Hg1 Na6 O4 (P63mc) by DFT-r2SCAN => calculated lowest direct energy gap with spin–orbit effects 1.26 eV
Ag2 Sn1 Te4 Zn1 (I-4) by r2SCAN+rVV10 => calculated lowest direct energy gap with spin–orbit effects 0.25 eV
M'-YTaO4 (P2/c) by DFT-r2SCAN => calculated lowest direct energy gap with spin–orbit effects 4.96 eV; vs experimental value: YTaO4 (C2/c): band gap 5.0 eV (transmittance)
Li2IrAgH6 (P-3m1) by DFT-r2SCAN => calculated lowest direct energy gap with spin–orbit effects 2.95 eV
F7 Hg1 Tl1 Zr1 (Cmcm) by DFT-r2SCAN => calculated lowest direct energy gap with spin–orbit effects 4.33 eV
Cl6 Li1 Sc1 Tl2 (Fm-3m) by r2SCAN+rVV10 => calculated lowest direct energy gap with spin–orbit effects 4.14 eV
RhI2Cl (C2/m) by r2SCAN+rVV10 => calculated lowest direct energy gap with spin–orbit effects 1.15 eV
Bi2 Ca1 O6 Pt1 (R3) by DFT-r2SCAN => calculated lowest direct energy gap with spin–orbit effects 1.67 eV
Li2 Nb1 Os2 Si2 Ta1 (P-4m2) by DFT-r2SCAN => calculated lowest direct energy gap with spin–orbit effects 1.64 eV
Bi2 Ga1 K3 (Ibam) by r2SCAN+rVV10 => calculated lowest direct energy gap with spin–orbit effects 0.06 eV
Ac1 Ba1 Br1 O2 (I4mm) by r2SCAN+rVV10 => calculated lowest direct energy gap with spin–orbit effects 3.63 eV
Bi2 O4 Zn1 (C2/m) by DFT-r2SCAN => calculated lowest direct energy gap with spin–orbit effects 2.42 eV
Al1 Bi2 Cs3 (Ibam) by r2SCAN+rVV10 => calculated lowest direct energy gap with spin–orbit effects 0.36 eV
Cs1 Na1 Te1 (P4/nmm) by r2SCAN+rVV10 => calculated lowest direct energy gap with spin–orbit effects 2.46 eV
C12H14Cl8N2Sb2 (P-1) by r2SCAN+rVV10 => calculated lowest direct energy gap with spin–orbit effects 1.75 eV
Ba2WO3F4 (Cc) by DFT-r2SCAN => calculated lowest direct energy gap with spin–orbit effects 4.13 eV